crystal, symmetry, case, experiment, functional, quasi-particle gap from single-shot GW [eV]
Na4WO5, "P-1, triclinic", -, -, G0W0@r2SCAN, 5.98
LuOI, "P4/nmm, tetragonal", atoms: as cut, -, G0W0@r2SCAN, 5.12
BaAl2O(BO3)2, "R32, rhombohedral", -, optical gap = 6.19 eV, G0W0@r2SCAN, 8.02